Formula & Space group & Method & Result & measured \\
\hline
ordered CdSb$_{0.5}$As$_{0.5}$ & #29 & r2SCAN+rVV10 & lattice thermal conductivity along a at 300 K by the Boltzmann equation in r2SCAN 1.00 W/(m K); lattice thermal conductivity along b at 300 K by the Boltzmann equation in r2SCAN 1.25 W/(m K); lattice thermal conductivity along c at 300 K by the Boltzmann equation in r2SCAN 1.02 W/(m K); free path beyond which half of the heat is carried at 300 K by the Boltzmann equation in r2SCAN 57.7 nm; mean lattice thermal conductivity with one isotope of each element at 300 K by the Boltzmann equation in r2SCAN 1.09 W/(m K); lattice thermal conductivity in its best direction at 300 K by the Boltzmann equation in r2SCAN 1.25 W/(m K) & - \\
hexagonal InGaO3 & P63/mmc & r²SCAN & lattice thermal conductivity along a at 300 K by the Boltzmann equation in r2SCAN 23.97 W/(m K); lattice thermal conductivity along b at 300 K by the Boltzmann equation in r2SCAN 23.97 W/(m K); lattice thermal conductivity along c at 300 K by the Boltzmann equation in r2SCAN 22.07 W/(m K); free path beyond which half of the heat is carried at 300 K by the Boltzmann equation in r2SCAN 107.4 nm; mean lattice thermal conductivity with one isotope of each element at 300 K by the Boltzmann equation in r2SCAN 23.44 W/(m K); share of the heat-carrying phonons' scattering that is by four-phonon collisions at 300 K by the Boltzmann equation in r2SCAN 3.6 % & - \\
MgCdSn2P4 & I-4 & r2SCAN+rVV10 & lattice thermal conductivity along a at 300 K by the Boltzmann equation in r2SCAN 14.45 W/(m K); lattice thermal conductivity along b at 300 K by the Boltzmann equation in r2SCAN 14.45 W/(m K); lattice thermal conductivity along c at 300 K by the Boltzmann equation in r2SCAN 14.53 W/(m K); free path beyond which half of the heat is carried at 300 K by the Boltzmann equation in r2SCAN 309.0 nm; mean lattice thermal conductivity with one isotope of each element at 300 K by the Boltzmann equation in r2SCAN 15.23 W/(m K); share of the heat-carrying phonons' scattering that is by four-phonon collisions at 300 K by the Boltzmann equation in r2SCAN 15.1 % & - \\
AgZn$_{2}$InTe$_{4}$ (silver zinc indium telluride) & #121 & r²SCAN & lattice thermal conductivity along a at 300 K by the Boltzmann equation in r2SCAN 3.85 W/(m K); lattice thermal conductivity along b at 300 K by the Boltzmann equation in r2SCAN 3.85 W/(m K); lattice thermal conductivity along c at 300 K by the Boltzmann equation in r2SCAN 3.62 W/(m K); free path beyond which half of the heat is carried at 300 K by the Boltzmann equation in r2SCAN 111.0 nm; mean lattice thermal conductivity with one isotope of each element at 300 K by the Boltzmann equation in r2SCAN 3.80 W/(m K); share of the heat-carrying phonons' scattering that is by four-phonon collisions at 300 K by the Boltzmann equation in r2SCAN 21.0 % & - \\
Y2TeS2 & Immm & r2SCAN+rVV10 & lattice thermal conductivity along a at 300 K by the Boltzmann equation in r2SCAN 5.46 W/(m K); lattice thermal conductivity along b at 300 K by the Boltzmann equation in r2SCAN 5.84 W/(m K); lattice thermal conductivity along c at 300 K by the Boltzmann equation in r2SCAN 3.70 W/(m K); free path beyond which half of the heat is carried at 300 K by the Boltzmann equation in r2SCAN 24.9 nm; mean lattice thermal conductivity with one isotope of each element at 300 K by the Boltzmann equation in r2SCAN 5.06 W/(m K); share of the heat-carrying phonons' scattering that is by four-phonon collisions at 300 K by the Boltzmann equation in r2SCAN 23.6 % & - \\
ZnO (zinc oxide) & - & r²SCAN & lattice thermal conductivity along a at 300 K by the Boltzmann equation in r2SCAN 46.57 W/(m K); lattice thermal conductivity along b at 300 K by the Boltzmann equation in r2SCAN 46.57 W/(m K); lattice thermal conductivity along c at 300 K by the Boltzmann equation in r2SCAN 53.28 W/(m K); free path beyond which half of the heat is carried at 300 K by the Boltzmann equation in r2SCAN 120.3 nm; mean lattice thermal conductivity with one isotope of each element at 300 K by the Boltzmann equation in r2SCAN 54.10 W/(m K); share of the heat-carrying phonons' scattering that is by four-phonon collisions at 300 K by the Boltzmann equation in r2SCAN 14.0 % & thermal conductivity 60 W/(m K) (wurtzite, in the basal plane), thermal conductivity 54 W/(m K) (single crystal, along c, 300 K) \\
zinc-blende CdTe & F-43m & r2SCAN+rVV10 & lattice thermal conductivity along a at 300 K by the Boltzmann equation in r2SCAN 5.39 W/(m K); lattice thermal conductivity along b at 300 K by the Boltzmann equation in r2SCAN 5.39 W/(m K); lattice thermal conductivity along c at 300 K by the Boltzmann equation in r2SCAN 5.39 W/(m K); free path beyond which half of the heat is carried at 300 K by the Boltzmann equation in r2SCAN 147.9 nm; mean lattice thermal conductivity with one isotope of each element at 300 K by the Boltzmann equation in r2SCAN 5.52 W/(m K); share of the heat-carrying phonons' scattering that is by four-phonon collisions at 300 K by the Boltzmann equation in r2SCAN 36.6 % & thermal conductivity 7.5 W/(m K) (300 K) \\
MgHfN$_{2}$ (magnesium hafnium nitride) & #141 & r²SCAN & lattice thermal conductivity along a at 300 K by the Boltzmann equation in r2SCAN 15.97 W/(m K); lattice thermal conductivity along b at 300 K by the Boltzmann equation in r2SCAN 15.97 W/(m K); lattice thermal conductivity along c at 300 K by the Boltzmann equation in r2SCAN 13.86 W/(m K); free path beyond which half of the heat is carried at 300 K by the Boltzmann equation in r2SCAN 241.2 nm; share of the heat-carrying phonons' scattering that is by four-phonon collisions at 300 K by the Boltzmann equation in r2SCAN 11.5 %; lattice thermal conductivity in its best direction at 300 K by the Boltzmann equation in r2SCAN 15.97 W/(m K) & - \\